First-principles data

Q: What does r²SCAN+rVV10 give for Mn$_6$SiPo$_4$ (I4/mmm)?
A: The formation energy is -0.27 eV/atom.

Q: What does PBEsol give for BaCaPI (R3m)?
A: The shear modulus (Hill average) is 17.82 GPa, the Young's modulus (Hill average) is 45.11 GPa, the elastic constant C11 is 59.05 GPa, the elastic constant C12 is 19.08 GPa and the elastic constant C13 is 20.72 GPa.

Q: What does the RPA on the volume (on r²SCAN's orbitals) give for YAlSi (Cmcm)?
A: The volume by the RPA is 19.45 Å³ per atom.
When YAlSi (Cmcm) is measured, the volume is 19.57 Å³/atom (diffraction).

Q: What does r2SCAN give for MnCoGe (Ima2)?
A: The shear modulus is 68.9 GPa, the Young's modulus is 179 GPa, the Poisson ratio is 0.30, the density is 7.97 g/cm³, the hydrostatic bulk modulus is 148 GPa and the universal anisotropy index is 0.39.

Q: What does PET-OMAD-S (machine-learned potential) give for ZnPbSn2P3Sb (P1) (remark: without LO-TO splitting)?
A: The highest zone-center phonon frequency is 326 cm-1.

Q: What does PBEsol give for V$_2$C (R-3m)?
A: The density of states within about 0.2 eV of the Fermi level is 0.909 states/eV per atom, the mean Fermi velocity is 2.371 10⁵ m/s, the Drude plasma energy (mean over directions) is 3.685 eV, the Drude plasma energy (in the basal plane) is 3.485 eV, the Drude plasma energy (along c) is 4.057 eV and the resistivity times mean free path, ρλ (mean over directions) is 9.340 10⁻¹⁶ Ω m².

Task: estimate the r²SCAN+U shifted to the HSE06 gap result for Li$_5$Fe$_3$Sn$_2$O$_{10}$ (P-1).
Answer: theoretical onset above band gap 0.06 eV, onset of direct absorption at 10 per μm 1.71 eV, direct absorption at 589 nm 0.46 per μm and efficiency of an ideal solar cell 0.5 μm thick by direct absorption 16.7 %

Task: estimate the r2SCAN result for MgCoP (Pnma).
Answer: volume 13.0 Å³/atom

Q: What does r2SCAN give for BeCd$_2$Se$_3$ (P3m1)?
A: The mean electron effective mass is 0.14 m_e.

Q: What does r2SCAN give for Cs$_4$NiPdSbP$_3$ (Imm2)?
A: The lattice thermal conductivity in its best direction at 300 K by the Boltzmann equation in r2SCAN is 0.34 W/(m K).

Task: estimate the r²SCAN+rVV10 result for amorphous Si$_{0.611}$C$_{0.389}$:H (10 at.% H, mass density 2.130 g cm⁻³) (remark: a learned potential made the glass).
Answer: Young's modulus 122.299 GPa, mean bond length 2.003 Å, formation energy 0.263 eV/atom and pressure -3.929 GPa

Q: What does r²SCAN+rVV10 with HSE06 band edges give for Fm-3m NbN(100) on Fd-3m Si(100) (remark: this method failed a lab check: a barrier's change between two metals on one substrate)?
A: The electron barrier is 1.03 eV and the hole barrier is 0.0869 eV.

Task: estimate the MACE-MPA-0 (machine-learned potential) result for ZrAlSe (P4/nmm) (remark: without LO-TO splitting).
Answer: highest zone-center phonon frequency 309 cm-1

Task: estimate the r2SCAN result for NiSnSe (P2$_1$3) (remark: metallic, and in good metals electrons carry most of the heat).
Answer: bulk over shear modulus 1.80, longitudinal sound speed 4.73 km/s, transverse sound speed 2.67 km/s, mean sound speed 2.97 km/s, Debye temperature 334 K and minimum lattice thermal conductivity 0.80 W/(m K)

Q: What does r2SCAN give for the (101) face of ScTiP (Pnma)?
A: The surface energy is 1.57 J/m2.

Task: estimate the LDA result for TaCo$_7$ (Fm-3m) (remark: doubtful: it includes the strain energy of another functional's geometry).
Answer: formation energy -0.01 eV/atom

Q: What does r2SCAN give for Ca$_3$Ni$_4$In$_2$ (C2/m)?
A: The field gradient Vzz (In) is 18.9 ×10²¹ V/m², the field gradient's asymmetry (In) is 0.14, the quadrupole coupling size (In) is 352 MHz and the highest NQR line (In) is 58.6 MHz.

Q: What does r²SCAN with HSE06 band edges give for Cl on O's site in NaErO2 (C2/c) (site 8f at 0.21 0.44 0.21) (remark: further charges may be stable)?
A: The unpaired electrons (charge +1) is 0.00 and the unpaired electrons (charge 0) is 1.

Task: estimate the r2SCAN result for Ta$_6$W$_5$Ru (Immm) (remark: metallic, and in good metals electrons carry most of the heat).
Answer: bulk over shear modulus 2.58, longitudinal sound speed 4.77 km/s, transverse sound speed 2.41 km/s, mean sound speed 2.70 km/s, Debye temperature 315 K and minimum lattice thermal conductivity 0.82 W/(m K)

Task: estimate the a dielectric-dependent hybrid with spin–orbit coupling result for the lead titanate/NaSb$_{0.75}$Ta$_{0.25}$O$_3$ heterojunction, coherently strained to (001)-oriented NaNbO$_3$.
Answer: hole barrier from the first layer into the second 1.98 eV, theoretical first layer's gap 2.35 eV and theoretical second layer's gap 4.48 eV

Q: What does r2SCAN give for TiMo$_6$ (R-3m)?
A: The lowest optical phonon at the zone centre (negative if imaginary) is 176.5 cm⁻¹.

Q: What does r2SCAN give for Sr2InNbO6 (C2/m)?
A: The quadrupole coupling size (In) is 24.5 MHz, the highest NQR line (In) is 4.03 MHz, the field gradient Vzz (Nb) is 1.29 ×10²¹ V/m², the field gradient's asymmetry (Nb) is 0.66, the quadrupole coupling size (Nb) is 9.94 MHz and the highest NQR line (Nb) is 1.60 MHz.

Task: estimate the r²SCAN+rVV10 with HSE06 band edges result for a missing Ti atom in Ba$_4$TiSb$_4$ (P4$_2$/nmc) (remark: further charges may be stable).
Answer: transition level above valence band (+2/0) 0.21 eV, transition level below conduction band (+2/0) 0.88 eV, transition level above valence band (0/-2) 0.66 eV, transition level below conduction band (0/-2) 0.42 eV, transition level above valence band (-2/-4) 0.86 eV and transition level below conduction band (-2/-4) 0.23 eV

Q: What does r²SCAN+rVV10 shifted to the HSE06 gap give for K$_2$PbZrTe$_4$ (P2/m)?
A: The refractive index at 589 nm (at 4° from a) is 3.68, the refractive index at 589 nm (along b) is 3.05 and the refractive index at 589 nm (nearly perpendicular to the ab plane) is 3.05.